Simulation summary

With NEVPT2, we obtain for orthorhombic Mg2ZnTe3O12 (Pbcn) a position of the ³T_2(³F) band of Ni²⁺ of 0.84 eV, a d–d excitation energy to the ³T_1(F) state of nickel(II) of 1.48 eV and an E(³T_1(P)) of Ni²⁺ of 3.15 eV.
With revPBE+D3, we obtain for monoclinic Ni-Sn compound Ni3Sn4 (C2/m) (remark: D3 may have made this false) an isotropic shear modulus of 56.3 GPa, an isotropic Young's modulus of 145 GPa, a Poisson's ratio of a randomly oriented polycrystal of 0.285, an elastic constant C11 of 202 GPa, an elastic constant C12 of 74.1 GPa and an elastic constant C13 of 67.3 GPa. When it is measured, the shear modulus is 50 GPa (293 K, from Young's modulus and Poisson's ratio measured in compression), the Young's modulus is 135.3 GPa and the Poisson's ratio is 0.33 (static compression test).
With r2SCAN, we obtain for rhombohedral Ba-Pd-Au compound BaPdAu2 (R-3m) a zz component of the Ba electric-field-gradient tensor in its principal axis system of -11.8 ×10²¹ V/m², an asymmetry parameter of the electric field gradient at Ba of 0.00, a Ba quadrupolar coupling magnitude of 67.3 MHz, a maximum barium nuclear quadrupole resonance (NQR) frequency of 33.6 MHz, a zz component of the Pd electric-field-gradient tensor in its principal axis system of 7.80 ×10²¹ V/m² and an asymmetry parameter of the electric field gradient at Pd of 0.00.
Calculations on monoclinic cesium americium oxide (Cs5AmO6) (C2/m) with r2SCAN yield a ΔE_hull of 0.0 meV atom⁻¹, a crystal binding energy relative to isolated atoms of 3.68 eV atom⁻¹, a density of 5.90 g/cm3 and a formation energy E_f calculated with spin–orbit coupling (SOC) of -1.873 eV atom⁻¹.
With r2SCAN+rVV10 and r2SCAN, we obtain for tetragonal RbBa4Sb3O (I4/mcm) a Fröhlich α (holes) of 1.95, an Eb (hole polaron) of 38 meV and a polaronic hole mass of 1.2 m₀.
With r2SCAN+U, we obtain for orthorhombic CaVO3 (Pnma) an effective mass of electrons along the crystallographic a axis of 0.65 m₀, a conduction-band effective mass along c of 0.86 m₀ and an electron m* (∥ b) of 5.5 m₀.
Calculations on orthorhombic Mg-In-Bi compound Mg4In2Bi (Cmcm) with r2SCAN yield a free-carrier plasma frequency of 4.89 eV, a root mean square (RMS) electron velocity on the Fermi surface of 8.00 ×10⁵ m/s, a ρ·λ of 18.5 ×10⁻¹⁶ Ω m², a lowest Drude plasma frequency of 3.33 eV, a maximum Drude plasma frequency of 6.38 eV and a ρ0λ along the best axis of 12.5 ×10⁻¹⁶ Ω m².
With r2SCAN, we obtain for tetragonal Ca-Ni-Zn compound CaNi2Zn4 (I4/mmm) a free-carrier plasma frequency of 4.47 eV, a root mean square (RMS) electron velocity on the Fermi surface of 4.52 ×10⁵ m/s, a ρ·λ of 11.8 ×10⁻¹⁶ Ω m², a lowest Drude plasma frequency of 3.67 eV, a maximum Drude plasma frequency of 4.82 eV and a ρ0λ along the best axis of 10.5 ×10⁻¹⁶ Ω m².